formula & space group & method & remark & ΔE$_f$ [eV atom⁻¹] & experimental value \\
\hline
Sn$_2$Na$_3$ClF$_6$ & R-3c & HSE06, corrected for spin-orbit coupling & - & -2.44 & - \\
C$_{22}$H$_{20}$N$_6$O$_{10}$Zn & P-1 & r²SCAN+rVV10 & - & -0.42 & - \\
HfCrAl & Amm2 & DFT (r2SCAN) & - & -0.25 & - \\
potassium trichloride (KCl$_3$) & R-3m & DFT (PBEsol) & - & -1.05 & - \\
TiAsO$_4$F & C2/c & DFT (r2SCAN) & - & -2.38 & - \\
NpTb$_2$Cs$_2$Se$_6$ & C2/m & r²SCAN+rVV10 & - & -1.94 & - \\
Ni2MnIn & Fm-3m & revPBE+D3 & D3 may have made this false & -0.11 & formation enthalpy -98 kJ/mol (by direct reaction calorimetry) \\
Mn(OH)F & R3m & r²SCAN+U+rVV10 & - & -2.03 & - \\
CoMn$_3$Sc$_2$ & Cmcm & DFT (r2SCAN) & - & -0.16 & - \\
La$_3$FrF$_{10}$ & Fm-3m & DFT (r2SCAN) & - & -4.26 & - \\
VSbSe$_4$ & C2/m & r²SCAN+rVV10 & - & -0.54 & - \\
MnBaP$_2$S$_8$ & P-3 & DFT (r2SCAN) & - & -0.76 & - \\